Calculated properties

r2SCAN run on Sn2Pd2Eu (space group #129) finished: states at the Fermi level per eV per atom of its element (Eu 5d) = 0.51, states at the Fermi level per eV per atom of its element (Eu 4f) = 0.92, states at the Fermi level per eV per atom of its element (Pd 4d) = 0.24, states at the Fermi level per eV per atom of its element (Sn 5s) = 0.053, states at the Fermi level per eV per atom of its element (Sn 5p) = 0.48
r2SCAN with HSE06 band edges run on CdGeN2 (space group #33), point defect N_Ge finished: unpaired electrons (charge +1) = 0.00, unpaired electrons (charge 0) = 1
r2SCAN run on Ga2Al2NSb3 (space group C2) (remark: doubtful: the gap is so narrow that the bands may be inverted) finished: hole mass (harmonic mean over directions) = 0.685 m_e
r2SCAN run on NiCoFe (space group #107) finished: net magnetic moment = 1.82 μB per atom [lab value: Fe0.3333Co0.3333Ni0.3333 (alloy, Fm-3m): saturation moment per atom 1.7 μB (5 K, SQUID magnetometry)]